First-principles data

With PBEsol, we obtain for the Sc-Pd-Ag compound ScPd3Ag in Cmmm a resistivity at 300 K of a square wire 8 nm wide of 21.0 μΩ cm.

With HSE06, we obtain for kesterite Na2ZnSnS4 a computed least direct gap of 3.10 eV. Measurements on Na2ZnSnS4 (I-4) find a band gap of 3.1 eV (tetragonal).

With r2SCAN+rVV10, we obtain for sodium calcium aluminum fluoride (Na2Ca3Al2F14) in I213 a density of 3.09 g/cm³, an energy above competing phases of 0 meV/atom and a cohesive energy of 5.29 eV/atom. In experiments on it, the density is 2.974 g/cm³ (verneite, from unit cell and empirical formula of natural sample, X-ray density).

Calculations on actinium nickel manganese oxide (Ac2NiMnO6) in C2/m with r2SCAN+U yield a magnetisation of 0.48 T and a lead of parallel spins over the best other order of 42 meV per magnetic atom.

Calculations on rock-salt InP in Fm-3m with PET-OMAD-S (machine-learned potential) yield a shear modulus (Hill average) of 37.85 GPa, a Young's modulus (Hill average) of 98.11 GPa, an elastic constant C11 of 171.4 GPa, an elastic constant C12 of 34.64 GPa, an elastic constant C44 of 24.91 GPa and a Poisson's ratio (Hill average) of 0.296. When InP (F-43m) is measured, the Poisson's ratio is 0.36. When InP (zincblende, F-43m) is measured, the shear modulus is 36.5 GPa (isotropic polycrystal average) and the Young's modulus is 93.8 GPa (isotropic polycrystal average).

With PBEsol, we obtain for CaSiO3 in R-3c a lowest optical phonon at the zone centre (negative if imaginary) of 119.9 cm⁻¹, a mean lattice thermal conductivity at 300 K of 5.120 W/(m K), a lattice thermal conductivity across the c axis at 300 K of 5.296 W/(m K), a lattice thermal conductivity along the c axis at 300 K of 4.767 W/(m K) and a mean lattice thermal conductivity at 300 K with a single isotope of each element of 5.135 W/(m K). Experimentally, CaSiO3 (wollastonite, P-1) has a thermal conductivity of 2.6 W/(m K) (ceramic), a thermal conductivity of 4.04 W/(m K) (298 K) and a thermal conductivity of 4.03 W/(m K) (polycrystal, 298 K, mineral aggregate, average over orientations).

Calculations on zirconium telluride (Zr5Te2) in I4/mmm with r2SCAN+D4 yield an energy of formation of -0.57 eV/atom.

With PBE, we obtain for 2H-SiC in P63mc (uniaxially strained by +1% along [0001]) a static permittivity of 10.6. As measured, unstrained SiC (6H, P63mc) has a static permittivity of 10 (300 K).

Calculations on ordered Ga0.5Al0.5N in R3m (biaxially strained by +0.8% in the (0001) plane) with PBEsol yield a volume of 11.1 Å³/atom.

With r²SCAN, we obtain for GaBAsSb in R3m (+2.4% biaxial strain in the (0001) plane) a lowest optical phonon at the zone centre (negative if imaginary) of 78.84 cm⁻¹.

With HSE06, we obtain for silver phosphide (Ag3P11) in Cm a computed least direct gap of 1.86 eV.

Calculations on Zn2In2N3F in Pmc21 with HSE06 yield a computed band gap of 1.22 eV.

With r2SCAN+rVV10, we obtain for Ti2O3F2 in Cmmm a density of 3.41 g/cm³, an energy above competing phases of 22 meV/atom and a cohesive energy of 6.36 eV/atom.

Calculations on silver copper oxide (Ag2Cu7O8) in Cmm2 with r²SCAN (remark: the magnetic order is undecided) yield a largest atomic moment of 0.58 μB, a magnetisation of 0.00 T and a lead of parallel spins over the best other order of -23 meV per magnetic atom.

With r²SCAN, we obtain for Na in Im-3m (at p = 8 GPa) a density of states within about 0.2 eV of the Fermi level of 0.347 states/eV per atom, a mean Fermi velocity of 12.23 10⁵ m/s, a Drude plasma energy (mean over directions) of 7.442 eV and a resistivity times mean free path, ρλ (mean over directions) of 10.60 10⁻¹⁶ Ω m². Measurements on Na (Im-3m) at ambient pressure find a plasma energy of 5.91 eV (from optical plasma edge, core polarisation neglected).

With PBEsol, we obtain for fergusonite LaNbO4 in C2/c a volume of 13.5 Å³/atom. In the lab, it shows a volume of 13.85 Å³/atom (diffraction).